At the HSEsol level, HfICl (Pnma) shows a calculated E_g (direct) of 1.28 eV, a theoretical density of 6.91 g/cm^3 and an energy above the convex hull of competing phases of 85 meV atom⁻¹.

At the PBEsol level, TiGeSi2O8 (Imm2, No. 44) shows a hole eff. mass (directional harmonic avg.) of 1.436 m_e.

According to r²SCAN+rVV10, KBa2AgO4 (P4/mmm, No. 123) has an E_f of -1.87 eV/atom.

According to HSE06, Cs2AgAu (Fm-3m, No. 225) has a calculated band gap of 0.25 eV.

At the r2SCAN level, Pr4Sc5Rh7O24 (P2_1, No. 4) shows an electronic dielectric constant of 7.95, a largest principal Born effective charge of Sc of 6.04 e and a maximum refractive index n over all polarization directions of 2.93.

At the r²SCAN+rVV10 level, Zr5P3Te4 (P-3m1, No. 164) shows a current spin polarisation (positive for majority spin) of 0.0 %, a v_F (rms) of 5.36 10⁵ m/s, a lowest plasma frequency ω_p along any direction of 0.74 eV, a ρ_0λ of 31.1 10⁻¹⁶ Ω m², a ρλ along the best axis of 21.3 10⁻¹⁶ Ω m² and a ρλ along the worst axis of 386.0 10⁻¹⁶ Ω m².

According to PBEsol, wurtzite AlN (P63mc) has a lattice parameter a of 3.114 Å, a unit cell dimension c of 4.983 Å, a theoretical density of 3.253 g/cm^3, an avg. NN distance r_NN of 1.891 Å and an average distance between Al and its 4 nearest neighbours of 1.894 Å. When AlN (P63mc) is measured, a = 3.11, c = 4.98 Å (bulk) and the density is 3.28 g/cm³ (substrate ceramic).

At the PBE level, Hf9W3CrAs (P6_3/mmc, No. 194) shows a magnetization M of 0.00 μB/atom.

According to r2SCAN, NbW (Imma, No. 74) has a calculated band gap of 0.00 eV.

According to r2SCAN, Y2O2(SO4) (I-42m) has a theoretical density of 4.45 g/cm^3, an energy above the convex hull of competing phases of 61 meV atom⁻¹ and an atomisation energy per atom of 6.03 eV/atom.

According to vdW-DF-cx, delafossite CuInO2 has a theoretical density of 6.36 g/cm^3 and an energy above the convex hull of competing phases of 20 meV atom⁻¹.

According to PBEsol0, the (010) facet of YSc2In2N5 (Imm2, No. 44) (film thickness 4.6 Å) has a calculated band gap of 2.64 eV.

According to revPBE+D3(BJ), La2TeI2 (R-3m, No. 166) has a DOS within ~0.2 eV of E_F of 0.476 states/eV per atom.

At the r²SCAN+U level, CsFe3F10 (P4/mmm, No. 123) shows a maximum on-site magnetic moment of 4.08 μB, a spontaneous magnetization of 0.00 T and an energy of the lowest non-ferromagnetic order relative to the ferromagnetic state of -148 meV per magnetic atom.

According to PBE, Na4SnO4 (P-1, No. 2) has a theoretical density of 3.26 g/cm^3, an energy above the convex hull of competing phases of -9 meV atom⁻¹ and an atomisation energy per atom of 3.77 eV/atom.

According to MS2, cubic Li2S (P = 1.5 GPa) has a calculated band gap of 3.85 eV.

At the PBE level, TaB2Se4 (P3m1, No. 156) shows a volume of 21.1 A^3/atom.

According to PBEsol with the coupling to phonons, ReBe2 (P6_3/mmc, No. 194) has a γ of 3.38 mJ/(mol K²).

At the r²SCAN+rVV10 level, Cs2AgAsI6 (P-3m1) shows a theoretical density of 5.02 g/cm^3, an energy above the convex hull of competing phases of 22 meV atom⁻¹ and an atomisation energy per atom of 2.53 eV/atom.

At the r2SCAN level, U2Ni3B (P63/mmc) shows a magnetization M of 0.48 μB/atom.

According to PET-MAD-S 1.6 (machine-learned potential), Sr2IrO4 (I4/mmm, No. 139) (P = 1.5 GPa) has a volume of 13.7 A^3/atom. Experiment gives Sr2IrO4 (I41/acd) at ambient pressure a volume of 13.89 Å³/atom (diffraction).

According to PBEsol, a sheet of ScSbSTe2 (R3m) (1 layer) (remark: doubtful: it includes the strain energy of another functional's geometry) has a cleavage energy of 0.33 J m⁻².

At the optB88-vdW level, ordered Cd0.5Zn0.5S0.5Se0.5 (R3m, No. 160) shows a lowest ω_opt(Γ) (< 0 if imaginary) of 38.81 cm⁻¹.

According to PBEsol with the coupling to phonons, PbAs (Fm-3m, No. 225) has a γ of 3.26 mJ/(mol K²).

According to GW (G0W0@LDA), rock-salt NaBr (Fm-3m) (+3% biaxial strain in the (111) plane) has a calculated band gap of 6.35 eV. Experiment gives unstrained NaBr (Fm-3m) a band gap of 7.1 eV.

According to r2SCAN, RbTaF6 (R-3, No. 148) has a volume of 16.2 A^3/atom.

According to r2SCAN, NaLuCr2O8 (I-4m2, No. 119) has a magnetization M of 0.00 μB/atom.

According to PBEsol, HfO2: monoclinic HfO2 with 2 Al and 2 H added, and 2 Hf and 1 O removed, in charge state +2, structure fd29f0 has an energy relative to the initial configuration of 0.21 eV.

According to PBE, Cu3MgMn4O12 (Im-3, No. 204) has a maximum on-site magnetic moment of 2.25 μB, a spontaneous magnetization of 0.56 T and an energy of the lowest non-ferromagnetic order relative to the ferromagnetic state of 84 meV per magnetic atom.

At the r2SCAN level, TiHg (P4/mmm, No. 123) (NSP calculation) shows a volume of 18.3 A^3/atom. In experiments on TiHg (P4/mmm), the volume is 18.29 Å³/atom (diffraction).

According to PBE, B2 TiOs (Pm-3m, No. 221) has a volume of 14.8 A^3/atom. In the lab, it shows a volume of 14.61 Å³/atom (diffraction).

At the r²SCAN+rVV10 level, VNiSb2 (P-3m1, No. 164) shows a maximum on-site magnetic moment of 2.19 μB, a spontaneous magnetization of 0.00 T, an abs(P(E_F)) of 0.0 % and an energy of the lowest non-ferromagnetic order relative to the ferromagnetic state of -65.9 meV per magnetic atom.